BLYP run on α-quartz-type GaAsO4 [P3121] finished: single-crystal elastic constant C33 = 77.3 GPa, single-crystal elastic constant C44 = 28.9 GPa, single-crystal elastic constant C66 = 17.7 GPa; vs expt.: C33 = 103.5 GPa (single crystal, Brillouin spectroscopy), C44 = 30.7 GPa (single crystal, Brillouin spectroscopy), C66 = 19.2 GPa (experiment quoted from Cambon et al.)
r2SCAN meta-GGA run on monoclinic LaAu3Si2 [C2/m, no. 12] finished: worst-axis resistivity scaling figure of merit ρ_0 × λ = 36.9 ×10⁻¹⁶ Ω m²
r²SCAN+rVV10 with HSE06 band edges run on film of X1-La2SiO5(100) on tetragonal Sr2ZnN2(110) finished: valence-band offset (film minus the substrate) = -2.70 eV, conduction-band offset (film minus the substrate) = 1.92 eV
r²SCAN shifted to the HSE06 gap run on orthorhombic GdTbAg2Se4 [Cmm2, no. 35] (remark: 4f levels left out) finished: calculated energy difference ΔE (absorption onset minus band gap) = 0.48 eV, direct absorption onset at α = 10 μm⁻¹ = 2.83 eV, linear absorption coefficient (direct transitions, 589 nm) = 0.0071 per μm, photovoltaic efficiency limit of a 0.5 μm film from direct optical transitions = 12.1 %
r²SCAN+rVV10 with HSE06 band edges run on film of cubic InSb(110) on tetragonal Ga2AsP(100) [zincblende (110)], fit 3 finished: valence-band offset (film minus the substrate) = 0.179 eV, conduction-band offset (film minus the substrate) = -1.49 eV
HSE06 hybrid DFT run on cubic Mg6MnS8 [Fm-3m, no. 225] finished: calculated VBM–CBM gap = 1.34 eV
r2SCAN meta-GGA run on hexagonal Mg7Ga3 [P6_3mc, no. 186] finished: cell volume per atom = 20.8 Å3/atom
r²SCAN+U run on CrRhF6 [P312] finished: density = 5.00 g/cm3, E_hull (compound itself excluded from the hull) = 33 meV per atom
r2SCAN meta-GGA run on (10-10) hexagonal Co2Pd surface [P-62m, no. 189], 3.9 Å thick finished: surface formation energy = 2.01 J/m2
G0W0 from r²SCAN run on tetragonal Sc5CN4 [I4/m, no. 87] finished: G0W0 quasiparticle lifetime of electrons 2 eV above the Fermi level = 9.9 fs, G0W0 electron inelastic scattering length at 2 eV = 7.8 nm, G0W0 electron inelastic scattering length at 5 eV = 1.5 nm, hot-hole lifetime at 2 eV (G0W0) = 3.8 fs, hot-hole inelastic mean free path λ_h at 2 eV from one-shot GW = 0.7 nm
r2SCAN meta-GGA run on orthorhombic Cr3CoN [Cmcm, no. 63] finished: elastic stiffness constant C11 = 261 GPa, elastic stiffness constant C13 = 36.7 GPa, elastic stiffness constant C23 = 96.6 GPa, elastic stiffness constant C33 = 235 GPa
HSE06 hybrid DFT run on (041) orthorhombic Sr2SnS5 surface [P2_12_12, no. 18], top layer S (out of SnS5), then Sr4S3, 2 S, SnS4 (out of SnS5) and Sn, from the bulk band edges finished: surface electron affinity (EA) = 3.83 eV
r²SCAN+rVV10 shifted to the HSE06 gap run on Ba2(CN2)BrCl [Cm] finished: direct absorption onset at α = 1 μm⁻¹ = 5.34 eV, calculated energy difference ΔE (absorption onset minus band gap) = 0.20 eV, direct absorption onset at α = 10 μm⁻¹ = 5.47 eV, linear absorption coefficient (direct transitions, 589 nm) = 0.00 per μm, photovoltaic efficiency limit of a 0.5 μm film from direct optical transitions = 0.0 %
r2SCAN meta-GGA run on orthorhombic SrY2O4 (strontium yttrium oxide) [Cmcm, no. 63] finished: isochoric specific heat capacity (298 K) = 0.443 J g⁻¹ K⁻¹
r²SCAN with spin–orbit coupling run on orthorhombic NiPd4Au2 [Cmmm, no. 65] finished: orbital moment per Ni atom (M ∥ a) = 0.060 Bohr magnetons, m_orb(Ni) for M ∥ c = 0.061 Bohr magnetons
Boltzmann equation in PET-MAD, on a structure that the potential relaxed and DFT didn't run on triclinic Na2Sr2Si5O13 [P-1, no. 2], temperature: 300 finished: relative coherence contribution to the lattice thermal conductivity at 300 K (BTE, machine-learned potential) = 47.00 %, relative contribution of four-phonon processes to the scattering of heat-carrying modes at 300 K, from the Boltzmann transport equation with a machine-learned potential = 17.0 %, mean free path above which phonons carry half of the heat at 300 K (Boltzmann transport, machine-learned potential) = 2.6 nm, κ_L along a at 300 K (MLIP, BTE) = 1.99 W/(m K), MLIP-based phonon thermal conductivity in the b direction at 300 K from Boltzmann transport theory = 0.93 W/(m K), κ_L,c(300 K) from MLIP + phonon BTE = 1.29 W/(m K)
HSE06 with spin–orbit coupling run on Ag2MgSnSe4 [I-4], electrons finished: Seebeck coefficient (1e+18 cm⁻³ doping, 300 K) = -250 μV/K, Seebeck coefficient (1e+19 cm⁻³ doping, 300 K) = -93 μV/K, Seebeck coefficient (1e+20 cm⁻³ doping, 300 K) = -26 μV/K
r2SCAN meta-GGA run on (10-11) hexagonal Hf3ZrN4 surface [P6_3/mmc, no. 194], top layer Zr (out of ZrN), then N, N (out of HfN2), Hf, HfN (out of HfN2), Zr (out of ZrN), Hf, N (out of ZrN), N, 2 N (out of HfN2), Hf, Hf, Hf, HfN (out of HfN2) and N finished: workfunction = 2.82 eV
r2SCAN meta-GGA run on trigonal Cr2Te3 (chromium(III) telluride) [P-31c, no. 163] finished: magnetic moment per atom = 1.21 μB per atom; vs expt.: net moment = 0.8 μB/atom (from magnetisation measurements)
rVV10 run on alpha-germanium telluride finished: unit cell dimension a = 4.277 angstrom, c-axis length = 11.152 angstrom; vs expt.: a = 4.156, c = 10.663 Å (rhombohedral)
r²SCAN+rVV10 run on monoclinic Rb2TlUTe4 [P2/m, no. 10] finished: Fermi-level density of states = 0.46 per eV per atom
r2SCAN meta-GGA run on CuPtO2 [Pmna] finished: electron effective mass m_n* (density of states) = 4.8 m0, effective density of states in the conduction band at 300 K = 2.6e+20 cm^-3, gap to the next-higher conduction band in the same spin channel = 0.00 eV, m_h = 1.9 m0, hole density-of-states effective mass = 3.0 m0, effective density of states for holes at T = 300 K = 1.3e+20 cm^-3
r²SCAN+rVV10 run on monoclinic Cs3Rb2AgCl6 [C2/m, no. 12] finished: n(Cl 3p) per atom summed over filled states = 5.8, DOS-weighted average of E − E_VBM over occupied Cl 3p states = -1.70 eV
r2SCAN meta-GGA run on hexagonal Ba2AuZnSn2 [P-6m2, no. 187] finished: G = 23.5 GPa, Young's modulus (Y) = 59.6 GPa, negative ratio of transverse to axial strain = 0.27, density = 6.68 g/cm3, inverse volume compressibility = 41.1 GPa, universal anisotropy index A^U = 0.17
r²SCAN+U run on monoclinic Sr2MnWO6 [C2/m, no. 12] finished: ratio of bulk to shear moduli (K/G) = 2.61, speed of sound (longitudinal) = 5.68 km/s, transverse wave speed c_T = 2.86 km/s, v_m = 3.21 km/s, Debye temperature (Θ_D) = 407 K, theoretical minimum κ_L = 1.1 W/(m K)
r2SCAN meta-GGA run on monoclinic Mg8AgAu2 [C2/m, no. 12] finished: ħω_p = 5.68 eV, r.m.s. Fermi speed = 9.03 ×10⁵ m/s, ρλ = 14.6 ×10⁻¹⁶ Ω m², min. plasma freq. = 4.82 eV, maximum plasma frequency = 6.11 eV, ρ × λ (best axis) = 12.5 ×10⁻¹⁶ Ω m²
DFT (PBEsol) run on orthorhombic CrNiSi [Pnma, no. 62], parallel magnetic moments finished: maximum site-projected spin moment = 1.700 Bohr magnetons, N(E) within ~0.4 eV of E_F = 0.872 states/eV per atom, spin polarization near E_F = 28.61 %
r2SCAN meta-GGA run on monoclinic Ca3La2Si4 [P2_1/c, no. 14] finished: cell volume per atom = 26.2 Å3/atom
r2SCAN meta-GGA run on hexagonal Mg14NbSb [P-6m2, no. 187] finished: NN Mg–Nb separation = 3.06 angstrom, d_NN(Mg–Mg) = 3.08 angstrom, NN Mg–Sb separation = 3.14 angstrom
DFT (PBEsol) run on monoclinic Na2AlNiO4 [P2/m, no. 10], pressurized to 4 GPa (remark: not the ground state) finished: cell volume per atom = 9.3 Å3/atom
r2SCAN meta-GGA run on monoclinic Sc3PtSi3 [C2/m, no. 12] finished: ħω_p = 2.59 eV, r.m.s. Fermi speed = 3.32 ×10⁵ m/s, ρλ = 26.0 ×10⁻¹⁶ Ω m², min. plasma freq. = 2.35 eV, maximum plasma frequency = 3.01 eV, ρ × λ (best axis) = 20.3 ×10⁻¹⁶ Ω m²
r2SCAN meta-GGA run on YLiO2 [P63/mmc] (remark: without LO-TO splitting) finished: highest Γ-point phonon frequency = 895 cm⁻¹